Simulation summary

Calculations on Cd$_{3}$Mg$_{3}$S$_{2}$Se$_{4}$ [P3m1] with r²SCAN yield an average volume per atom of 26.4 Å³ per atom. With PBE0, we obtain for perovskite NaOsO$_{3}$ an average volume per atom of 10.8 Å³ per atom. With r²SCAN, we obtain for Pd$_{5}$Pt$_{2}$Al [Pbam] an average volume per atom of 14.8 Å³ per atom. Experimentally, Ba (Im-3m) has a volume of 63.44 Å³/atom (300 K, diffraction). Calculations on hcp Ba [P6$_{3}$/mmc] (initial space group Cmcm) with PET-OMAD-S (machine-learned potential) yield an average volume per atom of 58.3 Å³ per atom.